{"formula": "elpasolite GdNaCs2F6", "xc": "r2SCAN + spin-orbit coupling", "Gd orbital moment for magnetization along the a axis [μ_B]": 0.012}
{"formula": "ScB4As5", "sg": "I-4, No. 82", "xc": "DFT-PBEsol", "ΔE_f [eV per atom]": 0.07}
{"formula": "Cd2Na4S2TeSe", "sg": "Cm, No. 8", "xc": "DFT-PBEsol", "arithmetic mean of the Voigt and Reuss shear moduli [GPa]": 14.43, "polycrystalline Young's modulus (Hill) [GPa]": 37.21, "highest Γ-point phonon frequency of the simulation cell [cm^-1]": 279.2, "enthalpy of mixing ΔH_mix from the P3m1 end members Na2CdSTe and Na2CdSSe [meV per atom]": 2.735, "ν_VRH": 0.289, "longitudinal wave speed c_L in a polycrystal [km/s]": 3.498}
{"formula": "TlLa3", "sg": "Pm-3m, No. 221", "xc": "DFT-r2SCAN", "ΔE_f [eV per atom]": -0.32}
{"formula": "Mg2Si2AsP3", "sg": "C2, No. 5", "case": "point defect O(P), 2b lattice site, (x, y, z) = (0, 0.72, 0.5), growth limit where this defect forms most easily", "xc": "r2SCAN with HSE06 band edges", "formation energy with the Fermi level at midgap [eV]": 2.06}
{"formula": "CsRbMn2Br6", "sg": "C2/c", "xc": "r2SCAN+U+rVV10", "net magnetization [μB/atom]": 0.00}
{"formula": "Au4MgCa2Sr", "sg": "R-3m, No. 166", "xc": "DFT-r2SCAN", "crystal density [g/cm^3]": 8.62}
{"formula": "Dy3CsSe5", "sg": "Pnma, No. 62", "xc": "r2SCAN+rVV10", "ΔE_f [eV per atom]": -2.12}
{"formula": "SnNi2U2", "sg": "P4/mbm, No. 127", "case": "(100) surface, 10.0 Å thick film", "xc": "BEEF-vdW", "density of states within about 0.2 eV of the Fermi energy [states/eV per atom]": 1.753, "spin polarization P close to the Fermi level [%]": 44.85, "largest atomic spin magnetic moment [μ_B]": 1.772}
{"formula": "LaGeTaO6", "sg": "P-31c, No. 163", "xc": "DFT-r2SCAN", "static relative permittivity": 22.6}
{"formula": "Heusler AlZrPd2", "sg": "Fm-3m, No. 225", "xc": "SCAN", "cell length a [Å]": 6.397, "measured": "a = 6.406 Å (L2_1 Heusler, polycrystal, powder XRD)"}
{"formula": "Zn4MgTe5", "sg": "P3m1, No. 156", "xc": "DFT-r2SCAN", "phononic thermal conductivity κ_ph parallel to the crystallographic a axis at 300 K from the BTE at the r2SCAN level [W/m-K]": 11.75, "r2SCAN lattice thermal conductivity κ_L in the b direction at 300 K from the phonon Boltzmann equation [W/m-K]": 11.75, "c-axis lattice thermal conductivity at 300 K from the Boltzmann transport equation with r2SCAN [W/m-K]": 7.65, "phonon mean-free-path at a normalised accumulated thermal conductivity of 0.5 at 300 K (Peierls–Boltzmann equation, r²SCAN) [nm]": 247.4, "κ_L (avg., isotopically pure, 300 K, r2SCAN-BTE) [W/m-K]": 10.77, "proportion of heat-carrying phonon scattering due to four-phonon interactions in an r2SCAN BTE calculation at 300 K [%]": 17.1}
{"formula": "Eu5(PO4)3Cl", "sg": "P63/m", "xc": "DFT-r2SCAN", "shear elastic modulus [GPa]": 41.0, "elastic modulus [GPa]": 105, "Poisson's ratio σ": 0.28, "crystal density [g/cm^3]": 5.95, "hydrostatic bulk modulus [GPa]": 76.7, "universal elastic anisotropy (A_U)": 0.07}
{"formula": "Ce5GeSb3", "sg": "P63/mcm, No. 193", "xc": "DFT-r2SCAN", "crystal density [g/cm^3]": 7.12, "energy above the lowest-energy combination of other phases [meV per atom]": 33, "atomisation energy per atom [eV per atom]": 4.65}
{"formula": "Cu2TiMg", "sg": "Fm-3m, No. 225", "xc": "DFT-r2SCAN", "Ti 3d PDOS at E_F (states/eV/Ti atom)": 1.26, "Cu 3d PDOS at E_F (states/eV/Cu atom)": 0.11}
{"formula": "C8H7CoN3O2S2", "sg": "P-1, No. 2", "case": "(010) surface, terminated by H (out of HN), with H, S, a half layer of C, H (out of CH2), CHO (out of C3HO), 2 C (out of C3HO), N, CH (out of CH2), a half layer of C, H, N (out of HN) and CS beneath, from the bulk band edges", "xc": "r2SCAN+rVV10", "surface EA [eV]": 4.24}
{"formula": "SnGaCsS4", "sg": "P2/c, No. 13", "xc": "DFT-HSE06", "calculated energy gap [eV]": 2.41, "measured": "SnGaCsS4 (β, cubic, Pa-3): band gap = 3.0 eV"}
{"formula": "HgRbTe", "sg": "Imm2, No. 44", "xc": "DFT-HSE06", "calculated E_gap with SO coupling [eV]": 0.00}
{"formula": "MnMg4O5", "sg": "C2/m, No. 12", "xc": "r2SCAN+U", "rms vibrational amplitude of O in the a direction at 298 K [Å]": 0.066, "rms displacement of O along the b axis at 298 K [Å]": 0.065, "298 K rms displacement ⟨u_c²⟩^(1/2) of oxygen atoms [Å]": 0.066}
{"formula": "Fe78B12Nb10 glass", "xc": "DFT-r2SCAN", "remark": "a learned potential made the glass", "volumetric mass density [g/cm^3]": 7.65}
{"formula": "SrAs2Se4", "sg": "P1, No. 1", "xc": "MS-PBEl", "V/N [Å^3/atom]": 31.8}
{"formula": "Rh12NiMn3", "sg": "P4/mmm, No. 123", "xc": "DFT-r2SCAN", "ħω_p [eV]": 4.62, "v_F,rms [×10⁵ m/s]": 3.18, "λ × ρ_0 [×10⁻¹⁶ Ω m²]": 8.06, "plasma frequency along the direction where it is lowest [eV]": 3.91, "largest intraband plasma frequency [eV]": 4.94, "product of resistivity and electron mean free path along the most favourable axis [×10⁻¹⁶ Ω m²]": 7.11}
{"formula": "Rh2PrB2C", "sg": "I4/mmm, No. 139", "xc": "DFT-r2SCAN", "V_zz(Rh) [×10²¹ V/m²]": 12.5, "rhodium electric field gradient (EFG) asymmetry parameter": 0.00, "V_zz(B) [×10²¹ V/m²]": -1.49, "boron electric field gradient (EFG) asymmetry parameter": 0.00, "magnitude of e²qQ/h at the B site [MHz]": 1.46, "highest NQR transition frequency for B [MHz]": 0.731}
{"formula": "SnTl2S3", "sg": "C2/m, No. 12", "xc": "BEEF-vdW", "V/N [Å^3/atom]": 30.5, "measured": "volume = 27.15 Å³/atom (diffraction)"}
{"formula": "SrAg2In4", "sg": "Pnma", "xc": "DFT-r2SCAN", "distance between the nearest silver and indium atoms [Å]": 2.84, "distance between the nearest strontium and indium atoms [Å]": 3.41}
{"formula": "IrLa2Ba", "sg": "R3m, No. 160", "xc": "DFT-r2SCAN", "11 component of the elastic stiffness tensor in Voigt notation [GPa]": 46.6, "12 component of the elastic stiffness tensor in Voigt notation [GPa]": 23.3, "13 component of the elastic stiffness tensor in Voigt notation [GPa]": 11.1, "33 component of the elastic stiffness tensor in Voigt notation [GPa]": 25.2, "44 component of the elastic stiffness tensor in Voigt notation [GPa]": 5.9, "14 component of the elastic stiffness tensor in Voigt notation [GPa]": -1.9}
{"formula": "CrRb2O3", "sg": "C2/c, No. 15", "xc": "r2SCAN + spin-orbit coupling", "spin magnetization [T]": 0.23}
{"formula": "V3Mn4Ga", "sg": "Pmmm", "xc": "MACE-MPA-0 (machine-learned potential)", "V/N [Å^3/atom]": 12.2}
{"formula": "amorphous Te52Ge48", "xc": "r2SCAN+rVV10", "remark": "a learned potential made the glass; this method failed its lab check; its conductivities tend to be low", "AF thermal conductivity at 600 K [W/m-K]": 0.178}
{"formula": "RhFeBa3O6", "sg": "R-3c, No. 167", "xc": "r2SCAN+U", "net magnetization [μB/atom]": 0.00}
{"formula": "Sn3CuPt4Ba2", "sg": "P-4m2, No. 115", "xc": "DFT-r2SCAN", "V_zz(Ba) [×10²¹ V/m²]": -1.75, "barium electric field gradient (EFG) asymmetry parameter": 0.49, "magnitude of e²qQ/h at the Ba site [MHz]": 9.97, "highest NQR transition frequency for Ba [MHz]": 5.19, "V_zz(Cu) [×10²¹ V/m²]": 1.20, "copper electric field gradient (EFG) asymmetry parameter": 0.00}
{"formula": "Rb2SiTe3O12", "sg": "R-3m, No. 166", "xc": "DFT-r2SCAN", "V/N [Å^3/atom]": 13.4}